r2SCAN+rVV10 run on ScIn3Cl6 [P21/c] finished: formation energy from the elements = -1.61 eV/atom
r2SCAN+rVV10 run on Ta2NiTe3 [C2/m, no. 12] finished: mass density = 9.47 g cm⁻³, signed distance to the hull of all other phases (positive above) = 27 meV atom⁻¹, atomisation energy per atom = 5.23 eV/atom, density of states at the Fermi level = 0.37 per eV per atom
PBE+D3 run on Mg2SiGeN4 [Pc, no. 7], (010) biaxial strain, ε = -0.75% finished: theoretical smallest direct gap = 3.553 eV
GW (G0W0 from PBE) run on zinc-blende AlAs [F-43m, no. 216], uniaxially strained by +3% along [001] finished: theoretical energy band gap = 1.90 eV; vs measured: unstrained AlAs (F-43m): band gap = 2.16 eV (approximate)
r2SCAN+U+rVV10 run on Fe2NBr3 [Immm] finished: theoretical energy band gap = 1.39 eV
r2SCAN+rVV10 run on brannerite-type CdV2O6 [C2/m] finished: bulk modulus = 107 GPa
DFT-PBE run on 3R-CuInO2 finished: cell volume per atom = 14.2 Å3/atom; vs measured: volume = 13.60 Å³/atom (diffraction)
DFT-PBEsol run on Ta [Im-3m, no. 229], under an applied pressure of 4 GPa finished: electronic DOS in a window of about ±0.2 eV centered on the Fermi energy = 1.279 states/eV per atom, mean Fermi speed = 6.265 10⁵ m/s, shear modulus (VRH average) = 72.31 GPa, E_VRH = 195.8 GPa, C11 = 308.2 GPa, C12 = 181.2 GPa; vs measured: Ta (Im-3m) at ambient pressure: shear modulus = 70 GPa, Young's modulus = 190 GPa, C12 = 161 GPa (single crystal, 300 K); Ta (bcc, Im-3m) at ambient pressure: C11 = 267 GPa
DFT-PBEsol run on LiSnS2 [P-3m1, no. 164] finished: mass density = 4.11 g cm⁻³, density of states at the Fermi level = 0.40 per eV per atom
r2SCAN+U run on Y4CuCo3O12 [P-1, no. 2] finished: mass density = 6.25 g cm⁻³, signed distance to the hull of all other phases (positive above) = 7 meV atom⁻¹
rev-vdW-DF2 run on ICl3 [P-1, no. 2] finished: mass density = 3.22 g cm⁻³, signed distance to the hull of all other phases (positive above) = -76 meV atom⁻¹; vs measured: density = 3117 kg/m³ (288 K)
r2SCAN+rVV10 run on K2LiAs [Cmcm] finished: mass density = 2.23 g cm⁻³, signed distance to the hull of all other phases (positive above) = -2 meV atom⁻¹, atomisation energy per atom = 2.22 eV/atom